Mo3 Se8 Zr1 [R-3m] / rev-vdW-DF2 / density of states within about 0.4 eV of the Fermi level: 0.563 states/eV per atom
Ni1 Ru1 Ti2 [P4/mmm] / r2SCAN meta-GGA / log moment slope with log volume: 2.12 / hydrostatic bulk modulus: 193 GPa
antiperovskite La3AlC(100), terminated by La2C over LaAl and, on the other side, terminated by LaAl over La2C / r2SCAN meta-GGA / mean surface energy: 0.72 J/m² / mean tensile surface stress averaged over directions: 1.2 N/m
As1 Cu3 S4 [P-43m] / HSE06 hybrid DFT / volume: 18.4 Å³/atom; vs expt.: As1 Cu3 S4 (Pmn21): volume = 18.27 Å³/atom (diffraction)